At the GW (G0W0@PBE) level, rock-salt CaTe shows a calculated band gap of 2.73 eV. Measurements on CaTe (Fm-3m) find an optical gap of 4.1 eV. According to GLLB-SC, MgZnO2 (space group R-3m, no. 166) has a calculated band gap of 4.90 eV. Measurements on MgZnO2 (alloy, P63mc) find a band gap of 4.5 eV (film). At the GGA-PBE level, ZrTaGe2 (space group P4/mmm) shows a calculated band gap of 0.00 eV. According to HSE06@PBE, BN (space group Fmm2) (+3% biaxial strain in the (010) plane, other dimensions held) has a calculated band gap of 4.43 eV. In experiments on unstrained BN (hexagonal, P63/mmc), the band gap is 6.4 eV (approximate). At the HSE06@PBE level, K2IBr (space group P4/mmm, no. 123) shows a calculated band gap of 5.10 eV. At the DFT-LDA level, rock-salt SrS (+1.2% uniaxial strain along [111]) shows a calculated band gap of 2.13 eV. Measurements on unstrained SrS (Fm-3m) find a band gap of 4.1 eV. According to GGA-PBE, TiTaN (space group P3m1) has a calculated band gap of 0.00 eV. At the r²SCAN level, SiP2 (space group P-42_1m, no. 113) shows a calculated band gap of 1.39 eV. In experiments on SiP2 (phase not stated), the band gap is 2.0 eV. According to HSE06@PBE, wurtzite ZnTe (at 6 GPa) has a calculated band gap of 2.53 eV. Experiment gives ZnTe (P63mc) a band gap of 2.3 eV (nanostructure, micro-photoluminescence of single nanowires at room temperature). According to PBE0, rutile SnO2 (space group P42/mnm) (-1% biaxial strain in the (001) plane) has a calculated band gap of 3.59 eV. When unstrained SnO2 (tetragonal, P42/mnm) is measured, the band gap is 3.6 eV. According to r²SCAN, ScRu2Si2 (space group Pbcm, no. 57) has a calculated band gap of 0.00 eV. At the GW (G0W0@r²SCAN) level, RbTiO2(OH) (space group Pm, no. 6) shows a calculated band gap of 6.09 eV. At the PBEsol+D3(BJ) level, Se (space group C2, no. 5) shows a calculated band gap of 0.39 eV. Measurements on Se (trigonal) find a band gap of 1.8 eV (300 K, direct). At the GGA-PBEsol level, Ge3Si (space group P3m1) (-4.5% biaxial strain in the (0001) plane) shows a calculated band gap of 0.00 eV. At the HSE level, rock-salt BaO (space group Fm-3m) shows a calculated band gap of 3.32 eV. In the lab, it shows a band gap of 4.2 eV (single crystal). At the r²SCAN level, MgTaN2 (space group P63/mmc) shows a calculated band gap of 0.00 eV.